First-principles data

r2SCAN+U run on Ba2InMoO6 [I4/mmm] finished: formation energy = -2.58 eV per atom
DFT (PBEsol) run on RuPdGe [P6₃/mmc] finished: formation energy = -0.20 eV per atom
r2SCAN meta-GGA run on magnesium phosphide (Mg₃P₂) [R3̄c] finished: formation energy = -0.75 eV per atom [experimental value: Mg3P2 (Ia-3): formation enthalpy -464.6 kJ/mol (298 K, relative to white phosphorus)]
r2SCAN meta-GGA run on ZnCdMgO₃ [Cm] finished: formation energy = -1.86 eV per atom
r2SCAN meta-GGA run on PdRh₄Ti₅ [Pmmm] finished: formation energy = -0.74 eV per atom
r2SCAN+rVV10 run on Nb2PdS6 [C2/m] finished: formation energy = -0.97 eV per atom
PET-OMAD-S (machine-learned potential) run on Sc₃In₂P₅ [C2/m] finished: formation energy = -0.84 eV per atom
HSE06, corrected for spin-orbit coupling run on BiRbGeS₄ [P2₁/c] finished: formation energy = -0.65 eV per atom
SevenNet-l3i5 (machine-learned potential) run on Al₄Pt₉Pd₃ [Amm2] finished: formation energy = -0.70 eV per atom
r2SCAN meta-GGA run on BeK₃H₅ [I4/mcm] finished: formation energy = -0.35 eV per atom
DFT (PBEsol) run on Zn₃HgBe₂S₆ [C2] finished: formation energy = -0.78 eV per atom
r2SCAN meta-GGA run on Y2Tc2O7 [Fd-3m] finished: formation energy = -2.75 eV per atom
r2SCAN meta-GGA run on MnAu2Zn6 [C2/m] finished: formation energy = -0.13 eV per atom
r2SCAN meta-GGA run on CsCl-type CsI [Pm-3m] finished: formation energy = -1.78 eV per atom [experimental value: formation enthalpy -346.6 kJ/mol, or -1.796 eV/atom (298.15 K, evaluated thermochemical data)]
DFT (PBEsol) run on AlCu₂Ag [P4/mmm] finished: formation energy = -0.10 eV per atom
r2SCAN-L run on Pd₃AgNb₆ [Amm2] (remark: doubtful: it includes the strain energy of another functional's geometry) finished: formation energy = -0.15 eV per atom